{"formula": "TcTlO₃", "sg": "Fd-3m, no. 227", "case": "double counting: following, kelvin: 600", "xc": "PBEsol+DMFT at 600 K", "magnetic ions' share of the states at the poorer edge of the gap by DMFT, taken as 0 if there is no gap or a wide band sets it [%]": 0.0, "electronic heat capacity coefficient by DMFT [mJ/(mol K²)]": 32.0}
{"formula": "Ni₂NaSe₂", "sg": "I4/mmm, no. 139", "case": "double counting: fixed, kelvin: 600", "xc": "PBEsol+DMFT at 600 K with a fixed double counting", "magnetic ions' share of the states at the poorer edge of the gap by DMFT, taken as 0 if there is no gap or a wide band sets it [%]": 0.0, "electronic heat capacity coefficient by DMFT [mJ/(mol K²)]": 22.5}
{"formula": "Li2RhO3", "sg": "C2/m", "case": "double counting: following, kelvin: 600", "xc": "PBEsol+DMFT at 600 K", "magnetic ions' share of the states at the poorer edge of the gap by DMFT, taken as 0 if there is no gap or a wide band sets it [%]": 0.0, "electronic heat capacity coefficient by DMFT [mJ/(mol K²)]": 30.6}
{"formula": "NiCoP", "sg": "F-43m, no. 216", "case": "double counting: fixed, kelvin: 600", "xc": "PBEsol+DMFT at 600 K with a fixed double counting", "magnetic ions' share of the states at the poorer edge of the gap by DMFT, taken as 0 if there is no gap or a wide band sets it [%]": 0.0, "electronic heat capacity coefficient by DMFT [mJ/(mol K²)]": 6.0}
{"formula": "Ti5VSb2", "sg": "P-4m2", "case": "double counting: fixed, kelvin: 600", "xc": "PBEsol+DMFT at 600 K with a fixed double counting", "magnetic ions' share of the states at the poorer edge of the gap by DMFT, taken as 0 if there is no gap or a wide band sets it [%]": 0.0, "electronic heat capacity coefficient by DMFT [mJ/(mol K²)]": 51.2}
{"formula": "Ti₃AsH", "sg": "Cmcm, no. 63", "xc": "PBEsol+DMFT at 600 K with a fixed double counting", "magnetic ions' share of the states at the poorer edge of the gap by DMFT, taken as 0 if there is no gap or a wide band sets it [%]": 0.0, "electronic heat capacity coefficient by DMFT [mJ/(mol K²)]": 8.5}
{"formula": "cobalt dioxide (CoO2)", "sg": "Pbcn, no. 60", "case": "double counting: following, kelvin: 600", "xc": "PBEsol+DMFT at 600 K", "magnetic ions' share of the states at the poorer edge of the gap by DMFT, taken as 0 if there is no gap or a wide band sets it [%]": 0.0, "electronic heat capacity coefficient by DMFT [mJ/(mol K²)]": 17.1}
{"formula": "Ti₆ScCl₁₆", "sg": "P-3m1, no. 164", "case": "double counting: following, kelvin: 600", "xc": "PBEsol+DMFT at 600 K", "magnetic ions' share of the states at the poorer edge of the gap by DMFT, taken as 0 if there is no gap or a wide band sets it [%]": 0.0, "electronic heat capacity coefficient by DMFT [mJ/(mol K²)]": 129}
{"formula": "trinickel tetraselenide (Ni3Se4)", "sg": "Fd-3m, no. 227", "case": "double counting: fixed, kelvin: 600", "xc": "PBEsol+DMFT at 600 K with a fixed double counting", "magnetic ions' share of the states at the poorer edge of the gap by DMFT, taken as 0 if there is no gap or a wide band sets it [%]": 0.0, "electronic heat capacity coefficient by DMFT [mJ/(mol K²)]": 15.4}
{"formula": "4H hexagonal perovskite barium rhodate (BaRhO3)", "case": "double counting: following, kelvin: 600", "xc": "PBEsol+DMFT at 600 K", "magnetic ions' share of the states at the poorer edge of the gap by DMFT, taken as 0 if there is no gap or a wide band sets it [%]": 0.0, "electronic heat capacity coefficient by DMFT [mJ/(mol K²)]": 22.0}
{"formula": "HgTi₃H₃", "sg": "Pm-3n, no. 223", "case": "double counting: fixed, kelvin: 600", "xc": "PBEsol+DMFT at 600 K with a fixed double counting", "magnetic ions' share of the states at the poorer edge of the gap by DMFT, taken as 0 if there is no gap or a wide band sets it [%]": 0.0, "electronic heat capacity coefficient by DMFT [mJ/(mol K²)]": 26.6}
{"formula": "FeLaBr", "sg": "P-3m1, no. 164", "case": "double counting: following, kelvin: 600", "xc": "PBEsol+DMFT at 600 K", "magnetic ions' share of the states at the poorer edge of the gap by DMFT, taken as 0 if there is no gap or a wide band sets it [%]": 0.0, "electronic heat capacity coefficient by DMFT [mJ/(mol K²)]": 19.2}
{"formula": "NiCoFe2Se8", "sg": "P-1", "case": "double counting: fixed, kelvin: 600", "xc": "PBEsol+DMFT at 600 K with a fixed double counting", "magnetic ions' share of the states at the poorer edge of the gap by DMFT, taken as 0 if there is no gap or a wide band sets it [%]": 0.0, "electronic heat capacity coefficient by DMFT [mJ/(mol K²)]": 42}
{"formula": "3R-AgNiO2", "sg": "R-3m", "case": "double counting: following, kelvin: 600", "xc": "PBEsol+DMFT at 600 K", "magnetic ions' share of the states at the poorer edge of the gap by DMFT, taken as 0 if there is no gap or a wide band sets it [%]": 0.0, "electronic heat capacity coefficient by DMFT [mJ/(mol K²)]": 32.0}
{"formula": "distrontium rhodate (Sr2RhO4)", "sg": "Cmce, no. 64", "case": "double counting: following, kelvin: 600", "measured": "Sr2RhO4 (I41/acd): Sommerfeld coefficient = 17.71 mJ/(mol K²) (from 1.5 to 7 K, from the heat capacity, on a single crystal)", "xc": "PBEsol+DMFT at 600 K", "magnetic ions' share of the states at the poorer edge of the gap by DMFT, taken as 0 if there is no gap or a wide band sets it [%]": 0.0, "electronic heat capacity coefficient by DMFT [mJ/(mol K²)]": 21.0}
{"formula": "cubic RhSrO₃", "case": "double counting: following, kelvin: 600", "xc": "PBEsol+DMFT at 600 K", "magnetic ions' share of the states at the poorer edge of the gap by DMFT, taken as 0 if there is no gap or a wide band sets it [%]": 0.0, "electronic heat capacity coefficient by DMFT [mJ/(mol K²)]": 18.0}